BaIrF6 (R-3m)
functional: r2SCAN
avg. Bader charge (Ba): 1.79 e
avg. Bader charge (Ir): 2.16 e
avg. Bader charge (F): -0.66 e

BaSrMgSb2 (Cmc21)
functional: r²SCAN with spin–orbit coupling
remark: The undoped crystal's own electrons and holes change the coefficient by 10 μV/K or more up to 10¹⁸ per cm³ at 900 K, and the second set's often at heavier doping and lower temperature too. Those values hang on the gap, and on giving electrons and holes the same relaxation time. r2SCAN usually makes a gap too narrow. HSE06 gives these bands a gap of 0.86 eV
S (undoped, τ ∝ 1/DOS, 600 K): -275 μV K⁻¹
S (undoped, τ ∝ 1/DOS, 900 K): -254 μV K⁻¹

RbTlRhF6 (P312)
functional: r²SCAN shifted to the HSE06 gap
refractive index n (λ → ∞): 2.92
ε_inf: 8.52
optical anisotropy Δn in the long-wavelength limit: 1.663
optical birefringence at 589 nm: 1.124
direct absorption onset at α = 1 μm⁻¹: 0.93 eV

Ta4Se9 (R3m), scheme: MBD-FI, parts: layers
functional: HSE06+TS (on r²SCAN+D4's structures, with its gain from restacking)
E_exf (HSE06+TS): 19.7 meV/Å^2

Pd5SnTe2, neutral tellurium-on-palladium antisite (12-fold site) in a sheet, periodic cell with 32 atoms
functional: PBEsol
DOS near E_F (about ±0.4 eV): 0.580 states/eV per atom

HfZrSn2S8 (P2/m), neutral copper at an interstitial site, pure-element reservoirs, 24-atom supercell
functional: HSE06+D3(BJ)
remark: doubtful: it includes the strain energy of another functional's geometry
E_form: -0.51 eV

MgMn2Ni9 (P4/mmm)
functional: r2SCAN
width of the hyperbolic region: 0.00 eV
interband ε_2 averaged over 800–2500 nm: 37

RbIrF6 (R-3m)
functional: r2SCAN
number of 4p electrons per rubidium atom in filled states: 6.0
occupied Rb 4p band center relative to the valence band maximum: -8.55 eV
number of 5d electrons per iridium atom in filled states: 6.0
occupied Ir 5d band center relative to the valence band maximum: -4.82 eV
number of 2p electrons per fluorine atom in filled states: 5.5
occupied F 2p band center relative to the valence band maximum: -4.23 eV

Al4SiC4 (P63mc)
functional: r2SCAN
specific heat capacity at 300 K: 0.786 kJ/(kg K)

Ca3In2Si3O12 (Ia-3d), indium-on-calcium antisite, defect formation energy minimized over growth conditions
functional: r²SCAN with HSE06 band edges
defect formation energy ΔH_D,q (q = +1, E_F = E_V): -2.81 eV
defect formation energy ΔH_D,q (q = 0, E_F = E_V): 1.58 eV
defect formation energy ΔH_D,q (q = -1, E_F = E_V): 5.96 eV

Ca2SnO4 (P42/ncm)
functional: r²SCAN shifted to the HSE06 gap
direct absorption onset at α = 1 μm⁻¹: 4.91 eV
theoretical excess of the optical onset over the energy gap: 0.14 eV
direct absorption onset at α = 10 μm⁻¹: 5.76 eV
direct-transition absorption coefficient α(589 nm): 0.00 per μm
theoretical maximum power conversion efficiency of a 0.5 μm thick solar cell from direct absorption: 0.0 %

NaSbO3/LaAl0.5Sc0.5O3 heterojunction grown on NaSbO3(001)
functional: a dielectric-dependent hybrid with spin–orbit coupling
remark: this method failed a lab check: barrier for electrons
barrier height for electrons going from NaSbO3 to LaAl0.5Sc0.5O3: 2.703 eV

NbWRuC3 (Amm2)
functional: LAK
average volume per atom: 10.7 Å^3/atom

KU2P3O14 (Pbcn), (011) surface
functional: r2SCAN
surface IP: 7.26 eV

Sc2Co3Ge (P63/mmc)
functional: r2SCAN
average volume per atom: 14.4 Å^3/atom

B13N2 (C2/m)
functional: r2SCAN
root-mean-square displacement of boron atoms along a at 298 K: 0.057 Å
rms displacement of B along the b axis at 298 K: 0.064 Å
rms thermal displacement of B atoms parallel to c at 298 K: 0.057 Å
root-mean-square displacement of nitrogen atoms along a at 298 K: 0.054 Å
rms displacement of N along the b axis at 298 K: 0.051 Å
rms thermal displacement of N atoms parallel to c at 298 K: 0.051 Å

Pa-3 SrN2O6(100) on Pnma Cs2S(001), fit 2
functional: r²SCAN+rVV10
work of separation (WoS): 0.344 J m⁻²
shortest film–substrate distance: 2.93 Å
interface dipole barrier: 1.80 eV

SrPt3Ga4 (P4/mmm)
functional: r2SCAN
ρλ product along the least favorable axis: 21.8 ×10⁻¹⁶ Ω m²

Y2Mn3Al (R-3m)
functional: r2SCAN
main component V_zz of the EFG tensor at Al: 0.29 ×10²¹ V/m²
EFG asymmetry (Al): 0.67
Al quadrupolar coupling magnitude: 1.01 MHz
frequency of the uppermost Al NQR line: 0.283 MHz

Chevrel phase TbMo6Se8, Tb 3d core level, reference: terbium, in space group 194
functional: r2SCAN
ΔBE: 2.11 eV
initial-state CLS: 1.54 eV
final-state contribution to the core-level shift: 0.58 eV

CsTeSe3 (P21/c)
functional: r2SCAN
ion-clamped dielectric constant (r²SCAN): 8.44

Ti3Ta2Ge3 (P63/mcm)
functional: r2SCAN
net spin moment: 0.00 μB per atom

VCrIr6 (P-6m2)
functional: r2SCAN
main component V_zz of the EFG tensor at V: -1.50 ×10²¹ V/m²
EFG asymmetry (V): 0.00
V quadrupolar coupling magnitude: 1.89 MHz
frequency of the uppermost V NQR line: 0.405 MHz
main component V_zz of the EFG tensor at Cr: -0.82 ×10²¹ V/m²
EFG asymmetry (Cr): 0.00

ZrNi4In (F-43m)
functional: r2SCAN
N(E_F): 0.79 per eV per atom

Nb3B4 (Immm), at 600 K
functional: r2SCAN
Λ_median of heat-carrying phonons: 65 nm
median group velocity v_g of the heat carriers: 4.2 km s⁻¹
thermal-conductivity-weighted median phonon lifetime: 15 ps

Bi(SO3)F (P21/m), electrons
functional: HSE06 with spin–orbit coupling
S (300 K, doping 1e+18 cm⁻³): -584 μV K⁻¹
S (300 K, doping 1e+19 cm⁻³): -386 μV K⁻¹
S (300 K, doping 1e+20 cm⁻³): -193 μV K⁻¹
S (300 K, doping 1e+21 cm⁻³): -63 μV K⁻¹

BaCa2LaCo (P4/mmm)
functional: r2SCAN
number of 3d electrons per cobalt atom in filled states: 8.0
occupied Co 3d band center relative to the Fermi level: -1.53 eV

Rb2LiVO4 (Cmc21)
functional: HSE06
theoretical smallest direct gap: 5.68 eV
theoretical band-gap energy (incl. SOC): 5.63 eV
expt.: optical gap 3.8 eV (at an unstated temperature, by diffuse reflectance, on a polycrystalline sample)

Ca3AgMg2 (P4/mmm)
functional: r2SCAN
phonon-limited in-plane resistivity ρ_ab at 300 K: 11.84 μΩ cm
c-axis ρ_e-ph at 300 K: 13.29 μΩ cm
e-ph coupling constant: 0.312
300 K electron mean free path: 10.15 nm

BaInSn3 (Cmcm)
functional: r2SCAN
N(E_F): 0.38 per eV per atom

Y9Sb7O24 (R3m)
functional: r²SCANh
average volume per atom: 15.4 Å^3/atom

hexagonal YB2(10-11)/monoclinic SrBiO3(010) contact
functional: r²SCAN+rVV10 with HSE06 band edges
remark: this method failed a lab check: a barrier's change between two metals on one substrate
n-type SBH: -0.308 eV
p-type SBH: 1.40 eV